tetragonal AlCaMgTl2 (space group I-4m2); r2SCAN; volume: 25.5 A^3/atom
double perovskite O6Sr2WZn (space group P2_1/c); r2SCAN; volume: 12.5 A^3/atom; vs experimental value: volume 12.52 Å³/atom (diffraction)
rhombohedral As2CdSn (space group R-3m); r2SCAN+rVV10; volume: 22.5 A^3/atom
rhombohedral O4Sc7Zr (space group R3m); PBEsol; volume: 15.2 A^3/atom
triclinic N2O6Tl (space group P1); r2SCAN; volume: 14.6 A^3/atom
orthorhombic ScTe6Y (space group Amm2); PBEsol; volume: 28.2 A^3/atom
tetragonal CoMn2Po (space group P4/nmm); r2SCAN; volume: 20.6 A^3/atom
orthorhombic BaSi2Zr4 (space group Cmcm); r2SCAN; volume: 25.4 A^3/atom
rhombohedral OSn5Te4 (space group R-3m); PBEsol; volume: 27.3 A^3/atom
Ni2FeF7 (space group P21/c); r2SCAN+U; volume: 11.5 A^3/atom
Heusler MnNi2Sb; LDA; volume: 13.0 A^3/atom; vs experimental value: volume 13.50 Å³/atom (diffraction)
orthorhombic NO2SrTa (space group Ima2); PBEsol; volume: 13.0 A^3/atom
tetragonal O2SScY (space group P4mm); SevenNet-l3i5+D3(BJ) (machine-learned potential); volume: 16.9 A^3/atom
orthorhombic CuPS (space group Pnma); PET-OMAD-S (machine-learned potential); volume: 16.9 A^3/atom
monoclinic ordered Si0.5Ge0.5 (space group C2/m); HSE06; volume: 21.4 A^3/atom
theta-Ni2Si (space group P6_3/mmc); r2SCAN; volume: 10.7 A^3/atom; vs experimental value: volume 10.22 Å³/atom (diffraction)
monoclinic CrMo2Pd8 (space group C2/m); r2SCAN; volume: 14.9 A^3/atom
NbF4 (space group I4/mmm); HSE06+D3(BJ); volume: 13.4 A^3/atom
Rb2AcYS4 (space group P2/m); SevenNet-l3i5 (machine-learned potential); volume: 30.6 A^3/atom
orthorhombic HfSiW (space group Pnma); r2SCAN; volume: 16.4 A^3/atom
monoclinic Ge3Nb4 (space group C2/c); r2SCAN; volume: 16.7 A^3/atom
monoclinic CuLa2NiO6 (space group C2/m); r2SCAN; volume: 11.3 A^3/atom
tetragonal Ag5F4I (space group I4/m); r2SCAN; volume: 17.2 A^3/atom
marcasite-type RuAs2 (space group Pnnm); r2SCAN; volume: 16.9 A^3/atom; vs experimental value: volume 16.61 Å³/atom (diffraction)